DFT results

Crystal & Symmetry & System & expt. & Functional & Average volume per atom [A^3/atom] \\
\hline
ordered CsGaBr0.5Cl2.5 & P1 & +1% (001) biaxial strain & - & PBEsol & 35 \\
NiP3O9 & Pbcm & - & - & r2SCAN+U & 14 \\
Pt5La6 & C2/m & - & - & r²SCAN & 30 \\
ordered BaMg0.5Cd0.5ZnSe3 & C2/m & - & - & PBEsol & 25 \\
ordered Hf2.5Zr0.5N2 & C2/m & - & - & r²SCAN & 14 \\
V2NaO4 & C2/c & - & volume = 11.58 Å³/atom (293 K, diffraction) & AM05 & 11 \\
PdNbO4 & C2/c & no spin & - & r²SCAN & 13 \\
In3Ga2SbAs4 & Cm & - & - & PBEsol & 27 \\
Au3Sr2Ge & Pmm2 & - & - & r²SCAN & 25 \\
ReTa4Te10 & Cm & +1% (001) biaxial strain & - & rVV10 & 28 \\
BaCoO2Br & Cmcm & - & - & r2SCAN+U & 22 \\
CuAl4MnSe8 & R3m & - & - & r²SCAN & 21 \\
ordered BaSrSn0.5Ge0.5S4 & Pm & - & - & r²SCAN & 28 \\
PdLiH2F8 & P-1 & - & - & r2SCAN+rVV10 & 11 \\
Pt5SnSb & P4/mmm & at 3 GPa & - & PBEsol & 17 \\
MnYBa2Te5 & Cmc2_1 & - & - & r2SCAN+rVV10 & 35 \\